Calculated properties

compound	symmetry	system	functional	remark	result	measured
rhombohedral NiO6PtRh2	R3, #146	-	r²SCAN+U	the magnetic order is undecided	net spin moment 0.00 μ_B/atom	-
trigonal As2BaPb2	P-3m1, #164	-	DFT (PBEsol)	-	stiffness matrix element C44 18.36 GPa; Poisson's ratio νH in the Hill approximation 0.406	-
hcp Lu	-	-	PET-OMat-S (machine-learned potential)	-	arithmetic mean of the Voigt and Reuss shear moduli 25.65 GPa; Hill-averaged Young's modulus 63.25 GPa; stiffness matrix element C11 73.55 GPa; stiffness matrix element C12 21.13 GPa; stiffness matrix element C13 23.76 GPa; stiffness matrix element C33 71.03 GPa	shear modulus = 27.1 GPa (hcp, 300 K), Young's modulus = 68.4 GPa (hcp), C11 = 86.23 GPa (hcp, single crystal, 300 K, adiabatic), C12 = 32 GPa (single crystal, ultrasonic), C13 = 28 GPa (single crystal, ultrasonic), C33 = 80.9 GPa (single crystal)
tetragonal Rb2Si12Yb5	P-4m2, #115	-	r²SCAN+rVV10	-	density 5.71 g/cm3; energy above the convex hull of competing phases 45 meV/atom; cohesion energy 4.17 eV per atom; DOS at EF 0.34 per eV per atom	-
tetragonal ScSiV	P4/nmm, #129	-	DFT (r2SCAN)	-	V/N 16.6 Å³ per atom	-
CoAgAl3	P3m1	-	DFT (PBEsol)	-	V/N 15.1 Å³ per atom	-
orthorhombic BrCl2K3	Immm, #71	-	DFT (PBE)	-	static dielectric constant 5.8	-
hexagonal BeNNa	P-6m2, #187	-	hybrid DFT (HSE06)	-	calculated direct band gap 2.19 eV	-
cubic ScTl	Pm-3m, #221	-	PET-OMAD	-	isochoric thermal pressure coefficient γV (ML potential, 300 K) 3.69 MPa/K	-
Bi2GeSeTe3	-	2D sheet, two layers, turned 180°, Se over a deeper Te	r²SCAN+rVV10	doubtful: it includes the strain energy of another functional's geometry	adhesion energy between the two layers 0.260 J/m^2	-
hexagonal FLaSe	P63/mmc, #194	temperature: 300	Boltzmann equation in r²SCAN	-	κl,avg at T = 300 K (r²SCAN) 5.19 W/mK; 300 K lattice thermal conductivity (LTC) in the lowest-κ direction from r2SCAN Boltzmann transport calculations 4.91 W/mK; lattice thermal conductivity anisotropy ratio κ_max/κ_min at 300 K (BTE, r2SCAN) 1.09; relative coherence contribution to the lattice thermal conductivity at 300 K (BTE, r2SCAN) 2 %	-
trigonal CdH2O2	P-3m1, #164	-1.5% uniaxial strain along [0001]	r²SCAN+D3(BJ)-ATM	-	static dielectric constant 7.6	-